Within r2SCAN, C40 chromium disilicide is found to have an average linear thermal expansivity at T = 300 K of 7.5 ×10⁻⁶ K⁻¹, an average linear CTE (300–1000 K) of 8.7 ×10⁻⁶ K⁻¹, a direction-averaged linear thermal expansivity at 300 K from a full quasi-harmonic calculation of 7.7 ×10⁻⁶ K⁻¹, a mode-averaged Grüneisen parameter ⟨γ⟩ at T = 300 K of 1.65, a thermal pressure coefficient γ_V at 300 K of 4.7 MPa/K and a zero-point volume expansion of 0.66 % of volume. Experimentally, it has a linear thermal expansion coefficient of 13 10⁻⁶/K (hexagonal) and a Grüneisen parameter of 2 (295 K, approximate). B2 Ba1 Ga2 O7 (space group Cmcm, no. 63) was studied in r2SCAN, where its average linear thermal expansivity at T = 300 K equals 6.8 ×10⁻⁶ K⁻¹, its average linear CTE (300–1000 K) equals 8.0 ×10⁻⁶ K⁻¹, its direction-averaged linear thermal expansivity at 300 K from a full quasi-harmonic calculation equals 6.9 ×10⁻⁶ K⁻¹, its mode-averaged Grüneisen parameter ⟨γ⟩ at T = 300 K equals 0.77, its thermal pressure coefficient γ_V at 300 K equals 1.7 MPa/K and its zero-point volume expansion equals 0.71 % of volume. Within r2SCAN, Cu2 Ge2 Y1 (space group I4/mmm, no. 139) is found to have an average linear thermal expansivity at T = 300 K of 14.3 ×10⁻⁶ K⁻¹, a direction-averaged linear thermal expansivity at 300 K from a full quasi-harmonic calculation of 15.5 ×10⁻⁶ K⁻¹, an electronic part of the thermal expansion of 0.1 ×10⁻⁶ K⁻¹, a mode-averaged Grüneisen parameter ⟨γ⟩ at T = 300 K of 1.97, a thermal pressure coefficient γ_V at 300 K of 4.6 MPa/K and a zero-point volume expansion of 0.49 % of volume. Cd4Te3Se (space group P-43m) was studied in r²SCAN+rVV10, where its average linear thermal expansivity at T = 300 K equals 4.4 ×10⁻⁶ K⁻¹, its average linear CTE (300–1000 K) equals 4.7 ×10⁻⁶ K⁻¹, its direction-averaged linear thermal expansivity at 300 K from a full quasi-harmonic calculation equals 4.6 ×10⁻⁶ K⁻¹, its mode-averaged Grüneisen parameter ⟨γ⟩ at T = 300 K equals 0.49, its thermal pressure coefficient γ_V at 300 K equals 0.59 MPa/K and its zero-point volume expansion equals 0.27 % of volume.